Calculated properties

Formula; Symmetry; experimental value; Method; Average volume per atom [Å^3/atom]
tetragonal Mg3BN3; P4/mmm; Mg3BN3 (P63/mmc): volume = 12.46 Å³/atom (diffraction); PET-MAD-S 1.6 (machine-learned potential); 11
orthorhombic InMnSr2S5; Cmc2_1; -; DFT-r2SCAN; 24
Ga4AlSb5; R3m; -; r2SCAN+rVV10; 29
tetragonal ZnAg4Y5; P4/mmm; -; DFT-r2SCAN; 24